[r²SCAN+rVV10] CsCdNpTe₃ [Cmcm]: m*_DOS (electrons) = 2.2 mₑ, effective density of states in the conduction band at 300 K = 8.5e+19 cm⁻³, splitting between the lowest CB and the next like-spin CB = 0.05 eV, energy offset to the CBM of the other spin channel = 0.32 eV, hole mass = 0.71 mₑ, hole DOS effective mass = 1.8 mₑ
[r²SCAN+rVV10] Cs₂S₅ [P2₁2₁2₁]: formation energy relative to the convex hull = 0.0 meV atom⁻¹, cohesion energy = 3.20 eV atom⁻¹, ρ = 3.24 g/cm³; vs expt.: density = 3.15 g/cm³ (orthorhombic)
[r²SCAN+rVV10] MgSb2F8 [C2/m]: principal EFG component V_zz at the Mg site = -2.48 ×10²¹ V/m², EFG asymmetry parameter η at the Mg site = 0.69, Mg NQCC (absolute value) = 11.9 MHz, highest Mg NQR frequency = 3.32 MHz, principal EFG component V_zz at the Sb site = 25.3 ×10²¹ V/m², EFG asymmetry parameter η at the Sb site = 0.78
[r²SCAN+rVV10 shifted to the HSE06 gap] Sr3SnH2 [Cmcm]: theoretical blueshift of the absorption onset from the bandgap = 0.36 eV, E_onset (direct absorption, α = 10/μm) = 1.50 eV, direct absorption coefficient at 589 nm = 57 per μm, ideal solar cell efficiency for a 0.5 μm thick absorber with direct absorption only = 13.3 %
[r2SCAN] VAsO₄ [P2₁/c], calculated at 300 K: phonon frequency at 50% of cumulative κ_lat (grain size 100 nm) = 115 cm-1, phonon frequency at 90% of cumulative κ_lat (grain size 100 nm) = 404 cm-1
[r2SCAN] TbZn₁₂ [I4/mmm]: lightness (L*) = 85, CIELAB a* (+ red, − green) = -2, b* value = -4, C*_ab = 5
[PET-MAD-S 1.6+D3(BJ) (machine-learned potential)] tetragonal BiOBr [P4/nmm], sheet, 3 layers: cleavage energy E_cl = 0.35 J/m2
[r²SCAN+rVV10] Na₂Sn₃Cl₈ [C2/m]: d_NN(Sn–Cl) = 2.70 Å, d_NN(Na–Cl) = 2.73 Å
[r²SCAN+rVV10] SnSbTeSe₂ [P2₁/m]: PDOS(E_F) of selenium 4p orbitals per eV per atom of Se = 0.33
[r2SCAN] 2H delafossite CuAlO₂: volume = 9.9 Å³/atom; vs expt.: volume = 9.99 Å³/atom (diffraction)
[HSE06] BaWTeO₅F₂ [P2₁/c], V_Te defect: (4-/2-) charge transition level above the VBM = 2.84 eV, (4-/2-) charge transition level below the CBM = 1.70 eV
[r2SCAN] Co₄Rh [I4/m]: mean Co Bader volume = 10.8 Å³, mean Rh Bader volume = 15.1 Å³
[PBEsol] Y3Ni8Ag [Cm] (remark: doubtful: it relaxed to a cell whose proportions differ from the given one's by over 8%): DOS near E_F (about ±0.4 eV) = 0.843 states/eV per atom
[HSE06] Ga3AlSb4 [P-43m], Al 2p3/2 core level: VBM-referenced binding energy (BE) = 73.05 eV
[r2SCAN] V₇Os [I4/mmm]: PDOS(E_F) of vanadium 3d orbitals per eV per atom of V = 0.98, PDOS(E_F) of osmium 5d orbitals per eV per atom of Os = 0.23
[TASK] In₃Al₂PAs₄ [R3m]: hole effective mass (harmonic mean over directions) = 0.223 mₑ
[r2SCAN] Y3Mg2RhIr2Zn [Amm2]: elastic constant C11 = 138 GPa, elastic constant C12 = 86.2 GPa, elastic constant C13 = 90.1 GPa, elastic constant C22 = 149 GPa, elastic constant C23 = 66.8 GPa, elastic constant C33 = 141 GPa
[r2SCAN] Sr₂ZnTe₂F₂ [P4̄m2]: Zn NQCC (absolute value) = 0.507 MHz, highest Zn NQR frequency = 0.152 MHz, principal EFG component V_zz at the Te site = -26.2 ×10²¹ V/m², EFG asymmetry parameter η at the Te site = 0.66
[r2SCAN] Th₇Pt₃ [P6₃mc]: G-modulus = 27.5 GPa, modulus of elasticity = 74.4 GPa, Poisson's ratio = 0.35, ρ = 13 g/cm³, bulk modulus (K) = 82.8 GPa, universal anisotropy index A^U = 0.01
[r2SCAN] LaFeSn3 [I4mm]: volume = 24.9 Å³/atom
[r²SCAN+rVV10] Cs₂Sn(NH₂)₆ [P3̄]: in-plane (ab) hole effective mass = 2.1 mₑ
[r2SCAN] CaZrIr₂ [P4/mmm]: mean Ca Bader volume = 12.5 Å³, mean Zr Bader volume = 11.9 Å³, mean Ir Bader volume = 25.5 Å³
[SevenNet-0+D3(BJ) (machine-learned potential)] GaBNAs [P6̄m2] (remark: doubtful: it relaxed to a cell whose proportions differ from the given one's by over 8%): lowest optical phonon frequency at Γ (imaginary shown as negative) = -231.8 cm-1
[r2SCAN] Y₅ZnS₄ [I4/m]: mean Bader charge on yttrium atoms = 1.72 e, mean Bader charge on zinc atoms = -1.99 e, mean Bader charge on sulfur atoms = -1.65 e
[r²SCAN+rVV10] ZrSn₂F₈ [C2/m]: hole DOS effective mass = 2.0 mₑ, effective valence band density of states (300 K) = 7.1e+19 cm⁻³, ΔE(VB1–VB2) = 1.25 eV
[r2SCAN] Hf₄Bi₂AsP [P3̄m1]: reflectance at a wavelength of 450 nm = 45 %, reflectance at a wavelength of 550 nm = 44 %, reflectance at a wavelength of 633 nm = 44 %, reflectance at a wavelength of 650 nm = 44 %
[r²SCAN with spin–orbit coupling] Ca₄In₂N [I4₁/amd], hole transport (remark: The undoped crystal's own electrons and holes change the coefficient by 10 μV/K or more up to 10²⁰ per cm³ at 300 K, up to 10²¹ at 600 K and up to 10²¹ at 900 K, and the second set's often at heavier doping and lower temperature too. Those values hang on the overlap, and on giving electrons and holes the same relaxation time. r2SCAN can close a real gap. HSE06 gives these bands no gap): maximum power factor divided by relaxation time at 300 K = 3.1 ×10¹⁰ W/(m K² s), maximum power factor divided by relaxation time at 600 K = 7.2 ×10¹⁰ W/(m K² s), maximum power factor divided by relaxation time at 900 K = 12 ×10¹⁰ W/(m K² s)
[r2SCAN] KHAs₂O₆ [P2₁/c]: effective mass of electrons = 0.56 mₑ
[r²SCAN with spin–orbit coupling] Fe₄Ni₅Rh₂ [P1̄]: spin-only magnetisation = 1.53 T
[r²SCAN with spin–orbit coupling] stage-1 RbC₈, electron transport (remark: The undoped crystal's own electrons and holes change the coefficient by 10 μV/K or more up to 10²⁰ per cm³ at 300 K, up to 10²⁰ at 600 K and up to 10²¹ at 900 K, and the second set's often at heavier doping and lower temperature too. Those values hang on the overlap, and on giving electrons and holes the same relaxation time. r2SCAN can close a real gap. HSE06 gives these bands no gap): Seebeck coefficient (1e+20 cm⁻³ doping, 300 K) = -7 μV/K, Seebeck coefficient (1e+21 cm⁻³ doping, 300 K) = -6 μV/K
[r²SCAN+U+rVV10] Ga3TiO6 [P-1]: E_f = -2.42 eV atom⁻¹
[r2SCAN] NbB₅O₁₀ [P2₁/c]: d_NN(B–O) = 1.33 Å, d_NN(Nb–O) = 1.83 Å